PBEsol run on cubic perovskite KTO, -1.2% [001] uniaxial strain finished: computed smallest direct gap = 2.734 eV; vs experiment: unstrained KTaO3 (Pm-3m): smallest direct gap = 4.35 eV (single crystal, spectroscopic ellipsometry)
SOGGA run on Pb₂S₃ (P2₁/c) (remark: doubtful: the gap is so narrow that the bands may be crossed or inverted) finished: computed smallest direct gap = 0.323 eV